First-principles data

PbAs<sub>2</sub>O<sub>6</sub> (P-31m, #162), at the lattice parameters of PbSb<sub>2</sub>O<sub>6</sub> / PET-OMAD-S (machine-learned potential) (remark: without LO-TO splitting) / top optical phonon: 640 cm-1
TaAl3 (P4/mmm) / PET-OMAD-S (machine-learned potential) (remark: without LO-TO splitting) / top optical phonon: 324 cm-1
SrLiBr<sub>3</sub> (R3c, #161) / r2SCAN meta-GGA (remark: without LO-TO splitting) / top optical phonon: 232 cm-1
B1 potassium fluoride / PET-OMAD-S (machine-learned potential) (remark: without LO-TO splitting) / top optical phonon: 175 cm-1; vs lab value: highest zone-centre phonon 185.8 cm⁻¹
TiSiSe (P4/nmm, #129) / PET-OMAD-S (machine-learned potential) (remark: without LO-TO splitting) / top optical phonon: 405 cm-1
alpha-AlF3 (R-3c), at 5 GPa / PET-MAD-S 1.6+D3(BJ) (machine-learned potential) (remark: without LO-TO splitting) / top optical phonon: 698 cm-1
ZnCdSe<sub>2</sub> (P-4m2, #115) / DFT-LDA (remark: without LO-TO splitting) / top optical phonon: 213 cm-1
Pd<sub>2</sub>CaAs<sub>2</sub> (I4/mmm, #139) / DFT (PBEsol) (remark: without LO-TO splitting) / top optical phonon: 251 cm-1